DFT results

We ran PBEsol on NaIn2BiI6 [R3] and found that its mean clamped-ion dielectric constant is 5.806 and its orientationally averaged refractive index in the long-wavelength limit is 2.410.

When K on Na's site in K5Na3Mo4O16 [P1] (site 1a at 0.34 0.67 0.68) is calculated with r²SCAN with HSE06 band edges, the trap level Et − Ev (+1/0) is 1.14 eV and the trap depth Ec − Et (+1/0) is 4.73 eV.

We ran optB86b-vdW on Nb2S5 [Pnma] (remark: doubtful) and found that its hole eff. mass (directional harmonic avg.) is 1.350 m0.

We ran HSE06 on MnNi3S4 [P-43m] and found that its electronic density of states near the Fermi level (within about 0.2 eV) is 0.288 states/eV per atom.

We ran r²SCAN+U on Ac3Ni2MnO9 [P-3m1] and found that its Vzz(Ni) is -0.14 ×10²¹ V/m², its EFG asymmetry (Ni) is 0.00, its magnitude of CQ(Ni) is 0.562 MHz, its highest nuclear quadrupole resonance frequency of nickel is 0.281 MHz, its Vzz(Mn) is -0.10 ×10²¹ V/m² and its EFG asymmetry (Mn) is 0.00.

We ran r²SCAN+U on monoclinic CoGeO3 (600 K) and found that its frequency below which phonons contribute 50% of κL in 100 nm grains is 80 1/cm and its frequency below which phonons contribute 90% of κL in 100 nm grains is 223 1/cm.

When Cs2Pd3US6 [Fmmm] is calculated with r²SCAN+rVV10, the net spin moment is 0.2 Bohr magnetons per atom.

When Ba3Te2 [R-3m] is calculated with r²SCAN+rVV10, the normalized volume derivative of the magnetic moment, (V/M)(dM/dV) is 0.28 and the bulk modulus is 20.6 GPa.

When C11H8IN3O [P-1] is calculated with HSE06, the computed Eg (direct) is 3.03 eV, the computed E_gap with SO coupling is 2.98 eV and the computed direct gap Eg,dir with spin-orbit coupling included is 2.98 eV.

When PdSe [P42/mmc] is calculated with r2SCAN, the Vzz(Se) is 9.46 ×10²¹ V/m² and the EFG asymmetry (Se) is 0.00.

We ran r²SCAN with HSE06 band edges on Zn vacancy in CuZnGaSe3 [Cm] (in the growth that favours it most) (remark: further charges may be stable) and found that its midgap formation energy is 0.32 eV.

We ran r²SCAN+rVV10 on C11H10N4O3 [P-1] and found that its incompressibility is 18 GPa.

When Ti3V [Cmcm] is calculated with r²SCAN, from the Fermi surface, the average plasma frequency is 3.10 eV.

When Rb2PbCd2Se4 [C2/m] is calculated with PET-OMat-S+D3(BJ) (machine-learned potential), the lowest zone-center optical phonon frequency (negative if imaginary) is 34.43 1/cm.

We ran HSE06 on Co3RhSb4 [P2/m] and found that its computed band gap is 0.0 eV.

We ran r2SCAN on Sr4Ca2SnGeSe8 [C2/m] (remark: doubtful) and found that its hole eff. mass (directional harmonic avg.) is 0.782 m0.

In experiments on CrB4 (Pnnm), the bulk modulus is 230 GPa (powder, high-pressure X-ray diffraction). When CrB4 [Pnnm] is calculated with r2SCAN, the incompressibility is 282 GPa.

When CaSb2S4 [C2] is calculated with r2SCAN, the nb is 2.397, the RI for light linearly polarised in the direction θ = 38° (from z), φ = 180° (from x) is 2.812 and the RI for light linearly polarised in the direction θ = 52° (from z), φ = 0° (from x) is 2.823.

We ran r2SCAN on Si3C [P-3m1] (+2% [11-20] uniaxial strain) and found that its lowest zone-center optical phonon frequency (negative if imaginary) is 96.19 1/cm.

We ran r2SCAN on Ge2CN4 [Aea2] (on the lattice of Si2CN4) and found that its lowest zone-center optical phonon frequency (negative if imaginary) is 74.91 1/cm, its mean clamped-ion dielectric constant is 3.841 and its orientationally averaged refractive index in the long-wavelength limit is 1.960.

When the half-Heusler YPdSb(100) surface (terminated by a half-occupied layer of Pd, with YSb beneath, from the bulk band edges) is calculated with HSE06, the surface ionization potential is 3.7 eV.

When Cs2ZnMnCl6 [Fm-3m] is calculated with HSE06, the computed band gap is 3.4 eV.

When HoZn3 [Pnma] is calculated with r2SCAN, the G is 45.8 GPa, the E-modulus is 116 GPa, the Poisson ratio (ν) is 0.27, the crystal density is 8.47 g/cm3, the bulk modulus is 83.6 GPa and the elastic anisotropy (universal index) is 0.43.

We ran HSE06 on Sn6As5P [Cm] (remark: doubtful: it includes the strain energy of another functional's geometry) and found that its E_mix (ref. SnP and SnAs, both C2/m) is 0.998 meV per atom.

We ran r2SCAN on Ca2IrCu2 [C2/c] and found that its minimum Ir–Cu interatomic distance is 2.52 Å and its minimum Ca–Cu interatomic distance is 2.88 Å.

We ran r2SCAN on Sc2Pt9In [P4/mmm] and found that its ρ × λ (worst axis) is 14.5 ×10⁻¹⁶ Ω m².

When Ag6InGa8 [R-3] is calculated with r2SCAN, the silver 4d density of states at the Fermi energy per eV per silver atom is 0.047, the indium 5s density of states at the Fermi energy per eV per indium atom is 0.082, the indium 5p density of states at the Fermi energy per eV per indium atom is 0.31, the gallium 4s density of states at the Fermi energy per eV per gallium atom is 0.085 and the gallium 4p density of states at the Fermi energy per eV per gallium atom is 0.28.

When ZnB2S4O16 [P21/c] is calculated with r2SCAN, the n(O 2p) per atom summed over filled states is 4.8 and the occupied O 2p band center relative to the valence band maximum is -3.27 eV.

When a cubic HfPdSn(110)/cubic GaN(110) junction is calculated with r²SCAN+rVV10 with HSE06 band edges, the band offset VBM(HfPdSn) − VBM(GaN) is 1.78 eV and the band offset CBM(HfPdSn) − CBM(GaN) is -0.64 eV.

When CaMgBi2 [I4/mmm] is calculated with r²SCAN+rVV10, the hyperbolic spectral bandwidth Δ(ħω) is 1.20 eV and the mean imaginary part of the interband dielectric function from 800 to 2500 nm is 4.9.

When Mn4SnSe8 [R-3m] (FM) is calculated with rMS-RPBEl (remark: doubtful: it includes the strain energy of another functional's geometry), the formation energy from the elements is -0.5 eV/atom.

We ran r²SCAN+rVV10 on a film of full-Heusler Co2FeSi(111) on rhombohedral CdCl2(0001) (remark: this method failed a lab check: work of separation) and found that its ideal work of separation is 0.606 J/m².